Computed values

MoCoPt2 [Pmm2], spins 90° spiral | AM05 | magnetic moment per atom: 0.00 Bohr magnetons per atom
Br impurity in Cu at T = 450 K | DFT-r2SCAN | grain boundary segregation free energy: -1.16 eV | E_seg at the most stable site: -1.35 eV | volume change per solute atom: 11.8 Å3
BaIrSn2 [Cmcm] | DFT-r2SCAN | stiffness coefficient c44: 25.5 GPa | stiffness coefficient c55: 59.9 GPa | stiffness coefficient c66: 18.9 GPa
Cr3Si [Pm-3n] | PBE+D3 | effective isotropic shear modulus μ: 168 GPa | Young's modulus (isotropic average): 417 GPa | isotropic Poisson's ratio: 0.237 | single-crystal elastic constant C11: 521 GPa | single-crystal elastic constant C12: 136 GPa | single-crystal elastic constant C13: 136 GPa; vs measured: shear modulus 137 GPa, Young's modulus 351 GPa, Poisson's ratio 0.286, C11 415.5 GPa (single crystal, ultrasonic wave speeds), C12 98.7 GPa
ZrNiIr [P6_3/mmc] | DFT-r2SCAN | orbital-resolved DOS at E_F for Zr 4d (eV⁻¹ per Zr atom): 0.34 | orbital-resolved DOS at E_F for Ni 3d (eV⁻¹ per Ni atom): 0.47 | orbital-resolved DOS at E_F for Ir 5d (eV⁻¹ per Ir atom): 0.50
Sr4Ru6O18F [I23] | DFT-r2SCAN | highest spin moment in any atom-centred sphere: 0.86 μ_B
Cu2ZnSiTe2Se2 [Fmm2] | r2SCAN with spin–orbit coupling (remark: The undoped crystal's own electrons and holes change the coefficient by 10 μV/K or more up to 10¹⁹ per cm³ at 600 K and up to 10¹⁹ at 900 K, and the second set's often at heavier doping and lower temperature too. Those values, of which some even have their sign reversed, hang on the gap, and on giving electrons and holes the same relaxation time. r2SCAN usually makes a gap too narrow. HSE06 gives these bands a gap of 0.85 eV) | thermoelectric power of the undoped crystal at room temperature: -90 μV/K | thermoelectric power of the undoped crystal at 600 K: -81 μV/K | thermoelectric power of the undoped crystal at 900 K: -75 μV/K
SmNiGa [Pnma] | DFT-r2SCAN | number of electrons in occupied 5d states per Sm atom: 2.3 | barycentre of the filled part of the Sm 5d band referenced to the Fermi energy: -2.36 eV | number of electrons in occupied 3d states per Ni atom: 8.8 | barycentre of the filled part of the Ni 3d band referenced to the Fermi energy: -1.84 eV | number of electrons in occupied 4s states per Ga atom: 1.2 | barycentre of the filled part of the Ga 4s band referenced to the Fermi energy: -6.61 eV
CsPuF5 [C2/c] | DFT-r2SCAN | electron DOS effective mass: 14 mₑ | effective density of states for electrons at room temperature: 1.3e+21 cm⁻³ | energy difference from the first conduction band to the next with the same spin: 0.00 eV | energy distance to the bottom of the conduction band of opposite spin: 1.02 eV | hole effective mass m_p*: 45 mₑ | hole DOS effective mass: 14 mₑ
CrAu2 [I4/mmm], +2.4% uniaxial strain along [001], other dimensions held | PBEsol+DMFT | theoretical bandgap energy: 0.00 eV
TmYO2(CN2) [P3m1] | DFT-HSE06 (remark: 4f levels left out) | theoretical bandgap energy: 5.24 eV
α-CrF4 [P42/mnm] | r2SCAN+U+rVV10 shifted to the HSE06 gap | n(E ⊥ c) at 589 nm: 1.78 | index of refraction along c at a wavelength of 589 nm: 1.59
AlGa3Sn4S4 [Pm] | rVV10 (remark: doubtful: the cell's symmetry or starting geometry may have kept it from a lower structure) | minimum first-shell distance around Sn: 2.722 Å | distance from tin to the furthest atom in its first coordination sphere: 2.836 Å
Mg2Sn2As3P [C2], (100) surface, ending in half a plane of As over MgSn, from the bulk band edges | r2SCAN+rVV10 | surface electron affinity (EA): 4.24 eV
ZrAl [P4/mmm] | BEEF-vdW | basal-plane ρλ: 8.503 10⁻¹⁶ Ω m² | ρ_0λ along c: 13.41 10⁻¹⁶ Ω m²
SiO2(110) (I-42d) on trigonal CaCd2As2(0001) | r2SCAN+rVV10 | minimum interfacial distance: 2.15 Å